Calculations on α-ZrSi (Pnma, no. 62) with DFT-PBEsol yield an atomic volume of 17.3 Å^3/atom. In experiments on it, the volume is 17.41 Å³/atom (diffraction).

With DFT-PBEsol, we obtain for orthorhombic Hf2ZrTiN2 (Amm2, no. 38) an atomic volume of 14.5 Å^3/atom.

With DFT (LDA), we obtain for cubic Cs2LiRhF6 (Fm-3m, no. 225) an atomic volume of 14.4 Å^3/atom.

With PET-MAD-S 1.6 (machine-learned potential), we obtain for cubic LiSbF6 (Fm-3m, no. 225) an atomic volume of 14.9 Å^3/atom.

With DFT-r2SCAN, we obtain for rhombohedral HfNb2Si2C5 (R3m, no. 160) (-1.5% biaxial strain in the (0001) plane) an atomic volume of 12.7 Å^3/atom.

Calculations on rhombohedral MgZn4SSe4 (R3m, no. 160) (-1.5% biaxial strain in the (10-10) plane) with DFT-r2SCAN yield an atomic volume of 22.3 Å^3/atom.

With DFT-HSE06, we obtain for Sr2Zn3HgAl4 (Amm2) an atomic volume of 21.6 Å^3/atom.

Calculations on tetragonal ZnO (P42/mcm, no. 132) with DFT-r2SCAN yield an atomic volume of 13.7 Å^3/atom. In experiments on ZnO (P63mc), the volume is 11.90 Å³/atom (298 K, diffraction).

With PET-OMat-S (machine-learned potential), we obtain for tetragonal MnRh4CuGa2 (P4/mmm, no. 123) an atomic volume of 13.6 Å^3/atom.

Calculations on tetragonal BaBeAsH (P4/nmm, no. 129) with DFT-r2SCAN yield an atomic volume of 19.3 Å^3/atom.

Calculations on rhombohedral Rb4NaTl3I8 (R-3m, no. 166) with r2SCAN+rVV10 yield an atomic volume of 44.3 Å^3/atom.

With DFT-r2SCAN, we obtain for Sr2Ru3O9 (I23) an atomic volume of 13.6 Å^3/atom.